Y$_2$CoAl$_3$ in P6$_3$/mmc / r2SCAN meta-GGA / energy above hull 12 meV/atom / cohesive energy 4.44 eV/atom / states at Fermi level 0.50 per eV per atom / unenhanced Sommerfeld coefficient 7.08 mJ/(mol K²) / density 4.66 g/cm³
HfPdAl in Pnma / r2SCAN meta-GGA / energy above hull 50 meV/atom / cohesive energy 5.40 eV/atom / states at Fermi level 0.56 per eV per atom / unenhanced Sommerfeld coefficient 3.99 mJ/(mol K²) / density 9.96 g/cm³ / formation energy with spin-orbit coupling -0.720 eV/atom
La$_5$Au$_3$Al$_{17}$ in I4mm / r2SCAN meta-GGA / energy above hull 1 meV/atom / cohesive energy 4.23 eV/atom / states at Fermi level 0.27 per eV per atom / unenhanced Sommerfeld coefficient 16.0 mJ/(mol K²) / density 5.52 g/cm³ / formation energy with spin-orbit coupling -0.602 eV/atom
EuMg$_3$Ge$_3$ in Cmcm / r2SCAN meta-GGA / energy above hull 10 meV/atom / cohesive energy 3.17 eV/atom / states at Fermi level 0.18 per eV per atom / unenhanced Sommerfeld coefficient 3.01 mJ/(mol K²) / density 4.70 g/cm³
GdNi in Cmcm / r2SCAN meta-GGA / energy above hull 0.0 meV/atom / cohesive energy 4.65 eV/atom / states at Fermi level 0.69 per eV per atom / unenhanced Sommerfeld coefficient 3.24 mJ/(mol K²) / density 8.81 g/cm³; vs measured: density 8705 kg/m³ (CrB type, polycrystal)
CuScGeTe$_3$ in Cmcm / r²SCAN+rVV10 / energy above hull 118 meV/atom / cohesive energy 3.86 eV/atom / states at Fermi level 0.12 per eV per atom / unenhanced Sommerfeld coefficient 1.68 mJ/(mol K²) / density 5.99 g/cm³ / formation energy with spin-orbit coupling -0.532 eV/atom
HfTiAs in P4/nmm / r2SCAN meta-GGA / energy above hull 8 meV/atom / cohesive energy 5.63 eV/atom / states at Fermi level 0.49 per eV per atom / unenhanced Sommerfeld coefficient 3.45 mJ/(mol K²) / density 9.68 g/cm³ / formation energy with spin-orbit coupling -0.988 eV/atom
TaNb$_2$B$_4$ in Immm / r2SCAN meta-GGA / energy above hull 15 meV/atom / cohesive energy 7.34 eV/atom / states at Fermi level 0.27 per eV per atom / unenhanced Sommerfeld coefficient 4.41 mJ/(mol K²) / density 9.35 g/cm³ / formation energy with spin-orbit coupling -0.823 eV/atom
Ba7Ru4O15Br2 in R-3m / r2SCAN meta-GGA / energy above hull 0.0 meV/atom / cohesive energy 5.27 eV/atom / states at Fermi level 0.08 per eV per atom / unenhanced Sommerfeld coefficient 5.3 mJ/(mol K²) / density 5.67 g/cm³
Mn$_9$S$_8$ in Fm$\bar{3}$m / r2SCAN meta-GGA / energy above hull 136 meV/atom / cohesive energy 4.02 eV/atom / states at Fermi level 0.42 per eV per atom / unenhanced Sommerfeld coefficient 16.7 mJ/(mol K²) / density 3.79 g/cm³
Li$_3$InPu$_3$S$_8$ in R$\bar{3}$m / r2SCAN meta-GGA / energy above hull 44 meV/atom / cohesive energy 4.35 eV/atom / states at Fermi level 0.52 per eV per atom / unenhanced Sommerfeld coefficient 18.6 mJ/(mol K²) / density 5.63 g/cm³ / formation energy with spin-orbit coupling -1.653 eV/atom
NbNi$_9$Al$_2$ in P4/mmm / r2SCAN meta-GGA / energy above hull 0.0 meV/atom / cohesive energy 5.02 eV/atom / states at Fermi level 0.46 per eV per atom / unenhanced Sommerfeld coefficient 13.1 mJ/(mol K²) / density 8.27 g/cm³
graphite (C) in P6$_3$/mmc / r²SCAN+rVV10 / energy above hull 0.0 meV/atom / cohesive energy 7.71 eV/atom / states at Fermi level 0.004 per eV per atom / unenhanced Sommerfeld coefficient 0.009 mJ/(mol K²) / density 2.29 g/cm³; vs measured: cohesive energy 170.9 kcal/mol (graphite, 298 K, sublimation heat), Sommerfeld coefficient 0.0138 mJ/(mol K²) (below 1.2 K, from the heat capacity, on natural Madagascar graphite), density 2.267 g/cm³ (graphite, 288 K, natural mineral)
TbPdSb2 in P4/nmm / r2SCAN meta-GGA (remark: 4f levels left out) / energy above hull 65 meV/atom / states at Fermi level 0.55 per eV per atom / unenhanced Sommerfeld coefficient 5.16 mJ/(mol K²) / density 8.99 g/cm³ / formation energy with spin-orbit coupling -0.886 eV/atom
CaPtAu in Imma / r2SCAN meta-GGA / energy above hull 49 meV/atom / cohesive energy 4.57 eV/atom / states at Fermi level 0.29 per eV per atom / unenhanced Sommerfeld coefficient 2.01 mJ/(mol K²) / density 12.11 g/cm³ / formation energy with spin-orbit coupling -0.842 eV/atom
MnNi15Sb4 in P4/mmm / r2SCAN meta-GGA / energy above hull 31 meV/atom / cohesive energy 4.27 eV/atom / states at Fermi level 0.69 per eV per atom / unenhanced Sommerfeld coefficient 32.4 mJ/(mol K²) / density 9.59 g/cm³ / formation energy with spin-orbit coupling -0.109 eV/atom
Pd8Ge2Bi in C2/m / r2SCAN meta-GGA / energy above hull 8 meV/atom / cohesive energy 4.28 eV/atom / states at Fermi level 0.39 per eV per atom / unenhanced Sommerfeld coefficient 10.0 mJ/(mol K²) / density 11.28 g/cm³ / formation energy with spin-orbit coupling -0.366 eV/atom
KCe$_2$S$_6$ in Immm / r²SCAN+rVV10 / energy above hull 0.0 meV/atom / cohesive energy 4.84 eV/atom / states at Fermi level 0.52 per eV per atom / unenhanced Sommerfeld coefficient 10.98 mJ/(mol K²) / density 3.77 g/cm³
NbNi$_4$Pt in F$\bar{4}$3m / r2SCAN meta-GGA / energy above hull 0.0 meV/atom / cohesive energy 5.48 eV/atom / states at Fermi level 0.51 per eV per atom / unenhanced Sommerfeld coefficient 7.26 mJ/(mol K²) / density 11.9 g/cm³ / formation energy with spin-orbit coupling -0.358 eV/atom
Y$_2$AgZn$_3$Al$_4$ in P$\bar{4}$m2 / r2SCAN meta-GGA / energy above hull 35 meV/atom / cohesive energy 3.40 eV/atom / states at Fermi level 0.33 per eV per atom / unenhanced Sommerfeld coefficient 7.7 mJ/(mol K²) / density 5.26 g/cm³
Nb$_6$Mo$_3$Mn in P2$_1$/m / r2SCAN meta-GGA / energy above hull 39 meV/atom / cohesive energy 5.93 eV/atom / states at Fermi level 0.77 per eV per atom / unenhanced Sommerfeld coefficient 18.3 mJ/(mol K²) / density 8.91 g/cm³
U2Co2In in P4/mbm / r2SCAN meta-GGA / energy above hull 97 meV/atom / cohesive energy 4.63 eV/atom / states at Fermi level 1.20 per eV per atom / unenhanced Sommerfeld coefficient 14.15 mJ/(mol K²) / density 12.56 g/cm³ / formation energy with spin-orbit coupling -0.127 eV/atom
ordered Hf$_{0.75}$Ti$_{0.25}$ in Pmm2 / r2SCAN meta-GGA / energy above hull 43 meV/atom / cohesive energy 5.91 eV/atom / states at Fermi level 0.69 per eV per atom / unenhanced Sommerfeld coefficient 1.63 mJ/(mol K²) / density 11.45 g/cm³ / formation energy with spin-orbit coupling 0.034 eV/atom
Ba$_5$Au$_2$In in I4/mcm / r2SCAN meta-GGA / energy above hull 1 meV/atom / cohesive energy 3.00 eV/atom / states at Fermi level 0.87 per eV per atom / unenhanced Sommerfeld coefficient 16.48 mJ/(mol K²) / density 6.14 g/cm³ / formation energy with spin-orbit coupling -0.580 eV/atom